Simulation summary

* Be<sub>2</sub>Cl<sub>6</sub>CsNa (C2/c, #15): r²SCAN+rVV10 magnetic moment 0.0 Bohr magnetons per atom
* F<sub>3</sub>KO<sub>3</sub>Rb<sub>2</sub>W (Fmm2, #42): HSE theoretical smallest direct band-gap energy E<sub>g</sub>,dir 5.05 eV
* YSc4N5 (R-3m), O substituting for N (site 1 of 3), 1 in 15: GGA-PBEsol substitution energy -3.2 eV
* Rb2TlInTe4 (I-42m): r²SCAN+rVV10 magnetic moment 0.0 Bohr magnetons per atom
* Hf<sub>2</sub>LuRh<sub>2</sub>Sb<sub>3</sub> (P3m1, #156): r²SCAN magnetic moment 0.0 Bohr magnetons per atom
* 3R-AgCrO<sub>2</sub>: spin-polarised G0W0 from HSE06 separation between the conduction band edge and the lowest unoccupied d level in G₀W₀ starting from HSE06 0.25 eV
* AlGeLa (I4<sub>1</sub>md, #109): PBE+D3(BJ) cell volume per atom 23 Å³/atom; vs experiment: volume = 23.23 Å³/atom (diffraction)
* zinc blende InP (F-43m, #216), at 2 GPa: GW (G0W0 from PBE) theoretical band gap 1.4 eV; vs experiment: InP (zinc blende, F-43m) at ambient pressure: band gap = 1.34 eV (300 K)
* hcp Cd: GGA-PBEsol cell volume per atom 21 Å³/atom; vs experiment: volume = 21.59 Å³/atom (diffraction)
* Na<sub>2</sub>S<sub>2</sub>Zn (Ibam, #72): HSE formation energy -1.1 eV atom⁻¹
* AlLuMn<sub>2</sub> (I4/mmm, #139): r²SCAN crystallographic density D<sub>x</sub> 7.45 g/cc, cohesive energy 3.75 eV atom⁻¹, total DOS at the Fermi energy 0.638 per eV per atom
* ThCr2Si2-type BaP<sub>2</sub>Zn<sub>2</sub>: r²SCAN crystallographic density D<sub>x</sub> 5.15 g/cc, E<sub>compound</sub> − E<sub>competing</sub> phases 25 meV atom⁻¹, cohesive energy 3.17 eV atom⁻¹
* CaGeO<sub>5</sub>Ti (C2/c, #15): r²SCAN compression modulus 123 GPa
* O<sub>3</sub>SiSn (R-3, #148): GGA-PBEsol formation energy -2.3 eV atom⁻¹
* GaS, freestanding sheet, two layers, turned 180°, S over Ga: rev-vdW-DF2 adhesion energy between the two layers 0.254 J m⁻²
* rock salt CV (Fm-3m, #225): PET-OMAD-S (machine-learned potential) polycrystalline longitudinal sound velocity 9.316 km s⁻¹, isotropic aggregate V<sub>S</sub> 5.441 km s⁻¹, Debye temperature Θ<sub>D</sub> from the average sound velocity 872.9 K
* InSc<sub>2</sub> (P6<sub>3</sub>/mmc, #194): r²SCAN crystallographic density D<sub>x</sub> 4.92 g/cc, E<sub>compound</sub> − E<sub>competing</sub> phases -31 meV atom⁻¹, cohesive energy 3.96 eV atom⁻¹, total DOS at the Fermi energy 0.88 per eV per atom
* HfMoO<sub>7</sub>Te (R3, #146): HSE theoretical smallest direct band-gap energy E<sub>g</sub>,dir 5.56 eV
* InP with 1×10¹⁶ cm⁻³ Hg at −0.08% strain: VASP (r²SCAN) binding energy 69.7 meV, r.m.s. radius 1.78 nm, dopant freeze-out temperature 143 K
* Au<sub>2</sub>GaHf (Fm-3m, #225): GGA-PBEsol (remark: without LO-TO splitting) maximum zone-center phonon frequency (no LO-TO splitting) 121 cm⁻¹
* BaGaOSb (Pmn2<sub>1</sub>, #31), no spin: r²SCAN crystallographic density D<sub>x</sub> 5.49 g/cc, cohesive energy 4.22 eV atom⁻¹
* Tl2Ca(CO3)2 (R-3m): HSE theoretical smallest direct band-gap energy E<sub>g</sub>,dir 4.94 eV
* BiCuPd<sub>2</sub> (P-6m2, #187), on the lattice of Pd2CuSn: optB88-vdW density of states N(E) averaged over approximately E<sub>F</sub> ± 0.2 eV 0.468 states/eV per atom, average Fermi velocity 6.317 10⁵ m/s
* CoFe<sub>4</sub>GaO<sub>8</sub> (R3m, #160): r²SCAN+U cell volume per atom 11 Å³/atom